First-principles data

According to self-consistent phonons (a learned potential corrected by r²SCAN, on DFT's structure as the potential relaxed it when warm), Ca2AuIn8 (space group P4/mmm) (temperature: 300) has a vibrational entropy at 300 K by SCPH in a potential corrected to r2SCAN of 521 J/(mol K) and an anharmonicity σ, without zero-point motion, at 300 K by SCPH in a potential corrected to r2SCAN of 0.31.
At the self-consistent phonons (a learned potential corrected by r²SCAN, on DFT's structure as the potential relaxed it when warm) level, roquesite (CuInS₂) shows a vibrational entropy at 300 K by SCPH in a potential corrected to r2SCAN of 132.8 J/(mol K), a vibrational free energy at 300 K by SCPH in a potential corrected to r2SCAN of -18.7 meV per atom, a volume at 300 K by SCPH in a potential corrected to r2SCAN of 21.42 Å³ per atom and an anharmonicity σ at 300 K by SCPH in a potential corrected to r2SCAN of 0.28. As measured, it has a volume of 21.04 Å³/atom (diffraction).
According to self-consistent phonons (a learned potential corrected by r²SCAN, on DFT's structure as the potential relaxed it when warm), triclinic Ag₂AsCuO₄ (space group P1) has a vibrational entropy at 300 K by SCPH in a potential corrected to r2SCAN of 231.2 J/(mol K), a vibrational free energy at 300 K by SCPH in a potential corrected to r2SCAN of 5.6 meV per atom, a volume at 300 K by SCPH in a potential corrected to r2SCAN of 13.68 Å³ per atom and an anharmonicity σ at 300 K by SCPH in a potential corrected to r2SCAN of 0.268.
At the self-consistent phonons (a learned potential corrected by r²SCAN, on DFT's structure as the potential relaxed it when warm) level, cubic InOY₃ (space group Pm3̄m) (temperature: 300) shows a vibrational entropy at 300 K by SCPH in a potential corrected to r2SCAN of 171.5 J/(mol K), a temperature from which it is stable by SCPH in a potential corrected to r2SCAN of 0.0 K and an anharmonicity σ, without zero-point motion, at 300 K by SCPH in a potential corrected to r2SCAN of 0.16.
At the self-consistent phonons (a learned potential corrected by r²SCAN+rVV10, on DFT's structure as the potential relaxed it when warm) level, HgGe3Si4As2 (space group P-3m1) shows a vibrational entropy at 300 K by SCPH in a potential corrected to r2SCAN of 318 J/(mol K), a vibrational free energy at 300 K by SCPH in a potential corrected to r2SCAN of -12.4 meV per atom, a volume at 300 K by SCPH in a potential corrected to r2SCAN of 23.48 Å³ per atom and an anharmonicity σ at 300 K by SCPH in a potential corrected to r2SCAN+rVV10 of 0.18.
At the self-consistent phonons (a learned potential corrected by r²SCAN, on DFT's structure as the potential relaxed it when warm) level, cubic BeCu (space group P2₁3) (temperature: 300) shows a vibrational entropy at 300 K by SCPH in a potential corrected to r2SCAN of 44.0 J/(mol K), a temperature from which it is stable by SCPH in a potential corrected to r2SCAN of 0.0 K and an anharmonicity σ, without zero-point motion, at 300 K by SCPH in a potential corrected to r2SCAN of 0.22.
At the self-consistent phonons (a learned potential corrected by r²SCAN+D4, on DFT's structure as the potential relaxed it when warm) level, Bi2S3 (space group R-3m) (temperature: 300) shows a vibrational entropy at 300 K by SCPH in a potential corrected to r2SCAN of 192.0 J/(mol K), a temperature from which it is stable by SCPH in a potential corrected to r2SCAN of 0.0 K and an anharmonicity σ, without zero-point motion, at 300 K by SCPH in a potential corrected to r2SCAN of 0.27. Experiment gives Bi2S3 (bismuthinite, Pnma) a standard entropy of 200.4 J/(mol K) (298 K).
At the self-consistent phonons (a learned potential corrected by r²SCAN, on DFT's structure as the potential relaxed it when warm) level, hexagonal Fe₃Si₂Zr (space group P6/mmm) (temperature: 300) shows a vibrational entropy at 300 K by SCPH in a potential corrected to r2SCAN of 147.0 J/(mol K), a temperature from which it is stable by SCPH in a potential corrected to r2SCAN of 0.0 K and an anharmonicity σ, without zero-point motion, at 300 K by SCPH in a potential corrected to r2SCAN of 0.12.
According to self-consistent phonons (a learned potential corrected by r²SCAN, on DFT's structure as the potential relaxed it when warm), Ag2Ga2Se3S (space group C2) has a vibrational entropy at 300 K by SCPH in a potential corrected to r2SCAN of 312.8 J/(mol K), a vibrational free energy at 300 K by SCPH in a potential corrected to r2SCAN of -39.9 meV per atom, a volume at 300 K by SCPH in a potential corrected to r2SCAN of 24.09 Å³ per atom and an anharmonicity σ at 300 K by SCPH in a potential corrected to r2SCAN of 0.279.
According to self-consistent phonons (a learned potential corrected by r²SCAN, on DFT's structure as the potential relaxed it when warm), orthorhombic O₄ScV (space group Cmcm) (temperature: 300) has a vibrational entropy at 300 K by SCPH in a potential corrected to r2SCAN of 105.0 J/(mol K), a temperature from which it is stable by SCPH in a potential corrected to r2SCAN of 0.0 K and an anharmonicity σ, without zero-point motion, at 300 K by SCPH in a potential corrected to r2SCAN of 0.18.
At the self-consistent phonons (a learned potential corrected by r²SCAN, on DFT's structure as the potential relaxed it when warm) level, hexagonal GaN₂Sc₃ (space group P6₃/mmc) (temperature: 300) shows a vibrational entropy at 300 K by SCPH in a potential corrected to r2SCAN of 127.2 J/(mol K), a temperature from which it is stable by SCPH in a potential corrected to r2SCAN of 0.0 K and an anharmonicity σ, without zero-point motion, at 300 K by SCPH in a potential corrected to r2SCAN of 0.17.
At the self-consistent phonons (a learned potential corrected by r²SCAN+rVV10, on DFT's structure as the potential relaxed it when warm) level, hexagonal Sb₂Sc₃Te (space group P6₃/mmc) (temperature: 300) shows a vibrational entropy at 300 K by SCPH in a potential corrected to r2SCAN of 213.6 J/(mol K), a temperature from which it is stable by SCPH in a potential corrected to r2SCAN of 0.0 K and an anharmonicity σ, without zero-point motion, at 300 K by SCPH in a potential corrected to r2SCAN of 0.18.
At the self-consistent phonons (a learned potential corrected by r²SCAN+rVV10, on DFT's structure as the potential relaxed it when warm) level, SrAs (space group P-62m) (temperature: 300) shows a vibrational entropy at 300 K by SCPH in a potential corrected to r2SCAN of 78.4 J/(mol K), a temperature from which it is stable by SCPH in a potential corrected to r2SCAN of 0.0 K and an anharmonicity σ, without zero-point motion, at 300 K by SCPH in a potential corrected to r2SCAN of 0.20.
At the self-consistent phonons (a learned potential corrected by r²SCAN, on DFT's structure as the potential relaxed it when warm) level, rhombohedral N₈Ti₃Y₅ (space group R3̄m) (temperature: 300) shows a vibrational entropy at 300 K by SCPH in a potential corrected to r2SCAN of 309 J/(mol K), a temperature from which it is stable by SCPH in a potential corrected to r2SCAN of 0.0 K and an anharmonicity σ, without zero-point motion, at 300 K by SCPH in a potential corrected to r2SCAN of 0.21.
According to self-consistent phonons (a learned potential corrected by r²SCAN, on DFT's structure as the potential relaxed it when warm), GeSi (space group P21) has a vibrational entropy at 300 K by SCPH in a potential corrected to r2SCAN of 49.6 J/(mol K), a vibrational free energy at 300 K by SCPH in a potential corrected to r2SCAN of 12.3 meV per atom, a volume at 300 K by SCPH in a potential corrected to r2SCAN of 21.50 Å³ per atom and an anharmonicity σ at 300 K by SCPH in a potential corrected to r2SCAN of 0.16.
According to self-consistent phonons (a learned potential corrected by r²SCAN+rVV10, on DFT's structure as the potential relaxed it when warm), orthorhombic As₄Sr₃ (space group Fdd2) (temperature: 300) has a vibrational entropy at 300 K by SCPH in a potential corrected to r2SCAN of 275.8 J/(mol K), a temperature from which it is stable by SCPH in a potential corrected to r2SCAN of 0.0 K and an anharmonicity σ, without zero-point motion, at 300 K by SCPH in a potential corrected to r2SCAN of 0.21.